Simulation summary

According to r2SCAN+rVV10 shifted to the HSE06 gap, C7H6ClN5Zn [P21/c] has a refractive index at 589 nm for light polarized nearly perpendicular to the ab plane of 1.67, a real part of the refractive index for E ∥ b at 589 nm of 1.71 and a RI at 589 nm (vibration direction 7° from a) of 1.84. According to r2SCAN+rVV10, PuPmK2Te4 [P2/m] has a me* of 10.00 m_0. According to r²SCAN, VAg3O4 [C2/c] has a wavenumber of the most intense infrared band of 744 cm-1, a highest infrared intensity among the vibrational modes of 1691 km/mol, a summed IR intensity ΣI_IR of 4834 km/mol and an ωLO,max of 827 cm-1. At the r2SCAN with independent particles and G0W0's gap, at long wavelengths level, Sn6SiO8 [F-43m] shows a Δn(ω→0) in the IPA of 0.000 and a long-wavelength refractive index (IPA) of 2.15. At the r2SCAN+rVV10 level, non-crystalline GeSbSe (atomic ratio Ge:Sb:Se = 35:21:44) (remark: a learned potential made the glass) shows a mass density of 5.005 g/cm^3, a Young's modulus of 27.501 GPa, a mean coordination number of 2.963, a bond length averaged over all bonds of 2.554 angstrom and a formation energy relative to the pure elements of -0.081 eV per atom. According to r²SCAN, SnMg3 [P63/mmc] has an average phonon frequency of the Mg atoms of 180 cm-1 and an average phonon frequency of the Sn atoms of 84 cm-1. According to r²SCAN, fluorite-type ScH2 [Fm-3m] has an energy of the highest-frequency phonon mode of 160 meV. At the r2SCAN+rVV10 level, AuBr2Cl [P21/c] shows an Au–Cl nearest-neighbor distance of 2.29 angstrom and an Au–Br nearest-neighbor distance of 2.41 angstrom. According to r²SCAN, YBO2Te [Cmc21] (remark: signs depend on the cell's orientation) has a linear electro-optic coefficient r51 of -0.74 pm/V, a linear electro-optic coefficient r13 of -0.49 pm/V, a linear electro-optic coefficient r33 of 0.34 pm/V, a linear electro-optic coefficient r42 of -0.29 pm/V and a linear electro-optic coefficient r23 of -0.08 pm/V. According to r²SCAN, Y5Ag4Ga [P4/mmm] has a CIELAB lightness L* of 75, a CIE a* of 1, a b* coordinate in CIELAB colour space of 10 and a C*ab of 10. At the PET-OMat-S (machine-learned potential) level, SmInSe2 [R-3m] shows a B0 of 36 GPa. According to r²SCAN, Ga7AuLa2 [P4mm] has an unscreened free-carrier plasma energy ħω_p of 3.26 eV, a minimum unscreened ħω_p over polarizations of 2.57 eV, an energy of the lowest plasmon mode of 13.66 eV, a LSPR quality factor −ε′/ε″ (λ = 633 nm) of 0.17, a percentage of solar radiation absorbed by an opaque slab of 35 % and a luminous transmittance T_lum for a 10 nm thin film of 17 %. At the LDA level, C49 TiGe2 shows an atomic volume of 15 Å^3/atom. Experiment gives TiGe2 (Fddd) a volume of 15.97 Å³/atom (diffraction). According to r2SCAN+rVV10, non-crystalline SiN:H (60 at.% Si, 19 at.% N and 21 at.% H, 2.312 g/cc) (remark: a learned potential made the glass) has a Cahill-Pohl minimum thermal conductivity at 300 K of 1.2 W/m-K, a Cahill-Pohl lower limit to the thermal conductivity at high T of 1.5 W/m-K, a longitudinal sound velocity of 7.60 km s⁻¹ and a shear-wave velocity VS of 4.34 km s⁻¹. According to r²SCAN, Ir2P on CdTe(110) has a specific interface energy γi of 0.88 J m⁻². According to r2SCAN+U, Fe2Ca3Si3O12 garnet has a DOS effective mass md* of the conduction band of 16 m_0, an effective DOS Nc (T = 300 K) of 1.7e+21 per cm³, an energy separation to the next conduction band of the same spin of 0.00 eV, a hole effective mass mp* of 10 m_0, a density-of-states mass md* for holes of 12 m_0 and a valence band effective density of states Nv at 300 K of 1.1e+21 per cm³. At the r²SCAN level, AlAuTm [Pnma] shows an electric field gradient Vzz at Al of 1.79 ×10²¹ V/m², an Al quadrupolar asymmetry parameter ηQ of 0.23, a magnitude of CQ(Al) of 6.34 MHz and a highest Al NQR frequency of 1.88 MHz. At the HSE level, ScAsO3 [R3m] (remark: doubtful) shows a hole effective mass mh* harmonically averaged over directions of 2.620 m_0. At the HSE level, InSe [Pnnm] shows a computed Eg of 0.9 eV. Experimentally, InSe (γ (InSe-I)) has a band gap of 1.27 eV (298 K). At the r²SCAN level, Cd3Co2La4 [P2/m] shows a computed Eg of 0.0 eV. At the r²SCAN level, wadsleyite (Mg2SiO4) [Imma] shows a longest Si bond length in the first coordination shell of 1.704 angstrom. At the r²SCAN level, Pd5B [P21/c] shows an atomic volume of 14 Å^3/atom. According to r2SCAN+U, V4TiMnO12 [C2] has a Mn 3d PDOS per atom integrated over occupied states of 5.1, a centroid of the occupied Mn 3d PDOS (E_VBM = 0) of -2.72 eV, a Ti 3d PDOS per atom integrated over occupied states of 1.8, a centroid of the occupied Ti 3d PDOS (E_VBM = 0) of -4.95 eV, a V 3d PDOS per atom integrated over occupied states of 2.9 and a centroid of the occupied V 3d PDOS (E_VBM = 0) of -4.42 eV. At the r²SCAN level, Au3Ca4 [R-3m] shows a CIELAB lightness L* of 87, a CIE a* of -5, a b* coordinate in CIELAB colour space of 31 and a C*ab of 32. At the r2SCAN+rVV10 level, C9H13N4NdO9 [P-1] shows a mean Bader basin volume V_Bader of Nd of 16.1 Å3, a mean Bader basin volume V_Bader of C of 8.2 Å3, a mean Bader basin volume V_Bader of O of 16.0 Å3, a mean Bader basin volume V_Bader of N of 12.7 Å3 and a mean Bader basin volume V_Bader of H of 2.7 Å3. At the r2SCAN+rVV10 level, SnIn4BiS8 [R3m] (remark: elastically unstable) shows an elastic stiffness constant C11 of 71.9 GPa, an elastic stiffness constant C12 of 47.5 GPa, an elastic stiffness constant C13 of 40.9 GPa, an elastic stiffness constant C33 of 66.9 GPa, an elastic stiffness constant C44 of -5.1 GPa and an elastic stiffness constant C14 of -4.2 GPa. At the r2SCAN with HSE06 band edges level, antisite gallium on the aluminum sublattice (GaAl) in AlGaAg2S4 [I-4] (in the growth environment that most promotes this defect) shows a defect formation energy at mid-gap of 0.01 eV. According to r2SCAN+rVV10, UBaRbS4 [I4mm] has an elastic stiffness constant C11 of 106 GPa, an elastic stiffness constant C12 of 13.4 GPa, an elastic stiffness constant C13 of 24.6 GPa, an elastic stiffness constant C33 of 85.4 GPa, an elastic stiffness constant C44 of 10.0 GPa and an elastic stiffness constant C66 of 15.4 GPa. According to r2SCAN with HSE06 band edges, a zinc vacancy (VZn) in WZnO4 [P2/c] (in the growth environment that most promotes this defect) has a formation energy at the VBM for charge state +3 of 1.13 eV, a formation energy at the VBM for charge state +2 of 1.71 eV, a formation energy at the VBM for charge state 0 of 4.39 eV and a formation energy at the VBM for charge state -2 of 6.39 eV. At the r²SCAN level, Ag2CoSc3 [Cmmm] (under biaxial strain of -1.2% in the (001) plane) shows an atomic volume of 18 Å^3/atom. At the GGA-PBEsol level, Ag2Ba2SeTeH2 [P4mm] (in the Ba2Ag2SeTeF2 lattice) shows a lowest zone-center optical phonon frequency (negative if imaginary) of 44.60 cm-1. At the LDA level, TlLaS2 [R-3m] shows a formation enthalpy of -1.6 eV per atom.